Task: estimate the r2SCAN+U, scaled to measurement result for Ba2ZnCl6 (P21).
Answer: Mn²⁺ luminescence energy from r2SCAN+U 1.92 eV

Task: estimate the r2SCAN meta-GGA result for ThBi (Pm-3m).
Answer: V/N 30.9 Å3/atom

Task: estimate the GGA-PBEsol result for cubic F2Sr.
Answer: lowest zone-centre optic mode frequency (negative when imaginary) 216.6 cm^-1

Q: What does r2SCAN meta-GGA give for LaCuOS (P4/nmm) (remark: without LO-TO splitting)?
A: The top zone-centre optical mode is 469 cm^-1.

Q: What does r2SCAN meta-GGA give for Pt2Si2TiZr (Pmn2_1)?
A: The net magnetization is 0.00 μB per atom.

Q: What does r2SCAN+rVV10 give for GeLa (Cmcm)?
A: The ρ_calc is 6.58 g/cm³, the energy relative to the most stable decomposition products is 16 meV per atom and the electronic density of states at the Fermi level N(E_F) is 0.65 per eV per atom.

Q: What does HSE06+D3 give for Cl2S2Zr (P-1)?
A: The enthalpy of formation is -1.59 eV atom⁻¹.

Q: What does r2SCAN+rVV10 give for GeS2Sb2Te2 (R3m)?
A: The electron effective mass is 0.24 m_0.

Task: estimate the GGA-PBE result for SmNi3Sn2 (P-62m).
Answer: incompressibility 104 GPa

Q: What does r2SCAN with the coupling to phonons give for AgBr6Cs2Hg (I4/mmm)?
A: The electronic heat capacity coefficient γ_el (r2SCAN functional) is 17.02 mJ/(mol K²).

Q: What does r2SCAN meta-GGA give for a (001)-oriented surface of CCuLa (P4_2/mmc)?
A: The WF is 1.68 eV.

Task: estimate the r2SCAN+rVV10 result for Ge2Se2Th3 (Fdd2).
Answer: net magnetization 0.00 μB per atom

Q: What does GGA-PBEsol give for zinc-blende AlAs (F-43m) (-3.6% uniaxial strain along [110])?
A: The V/N is 22.5 Å3/atom.
When unstrained AlAs (F-43m) is measured, the volume is 22.67 Å³/atom (diffraction).

Task: estimate the r2SCAN meta-GGA result for HfRuP (Pnma).
Answer: solar absorptance of a flat surface 49 %, plasmonic quality factor −ε_1/ε_2 at 633 nm 0.00, reflectivity at 633 nm 52 %, visible light transmittance of a film 10 nm thick 21 % and polarised reflectance contrast ΔR at 633 nm 7 points

Q: What does r2SCAN meta-GGA give for AgKS2Zn (P3m1)?
A: The theoretical E_g is 0.25 eV.

Q: What does r2SCAN+rVV10 give for BaFO3P (Pnma)?
A: The ρ_calc is 4.41 g/cm³, the energy relative to the most stable decomposition products is 6 meV per atom and the cohesive energy per atom is 5.70 eV atom⁻¹.

Task: estimate the DFT-LDA result for Heusler ScPd2Sn (Fm-3m).
Answer: V/N 16.6 Å3/atom
When it is measured, the volume is 17.19 Å³/atom (diffraction).

Q: What does r2SCAN+U give for BiCr2O6 (P-31m)?
A: The net magnetization is 0.34 μB per atom.

Q: What does HSE06 hybrid DFT give for NdRbSe2 (R-3m) (remark: 4f levels left out)?
A: The theoretical E_g is 2.63 eV.

Task: estimate the GGA-PBEsol result for a sheet of MoSSe.
Answer: electron effective mass 0.55 m_0

Task: estimate the GGA-PBEsol result for IrLi2Si (F-43m).
Answer: ρ_calc 8.10 g/cm³ and electronic density of states at the Fermi level N(E_F) 0.32 per eV per atom

Q: What does r2SCAN meta-GGA give for AlBNP (Pmm2)?
A: The DOS within ~0.2 eV of E_F is 0.162 states/eV per atom, the average Fermi velocity is 8.485 10⁵ m/s, the isotropically averaged Drude plasma energy is 5.705 eV and the direction-averaged resistivity scaling figure of merit (ρ_0λ) is 14.74 10⁻¹⁶ Ω m².

Task: estimate the revPBE+D3 result for 3C-SiC (F-43m) (+2% biaxial strain in the (110) plane).
Answer: hole effective mass m_h* harmonically averaged over directions 0.503 m_0, energy difference ΔE with respect to the unstrained lattice 14.46 meV per atom and average of the two in-plane principal stresses (tension taken as positive) 10.58 GPa
In the lab, unstrained SiC (3C, F-43m) shows a hole mass of 0.45 m_e.

Task: estimate the r2SCAN meta-GGA result for Fe2Si (P-3m1).
Answer: ρ_calc 7.33 g/cm³, cohesive energy per atom 4.87 eV atom⁻¹ and electronic density of states at the Fermi level N(E_F) 0.27 per eV per atom
In experiments on Fe2Si (phase not stated), the density is 7 g/cm³.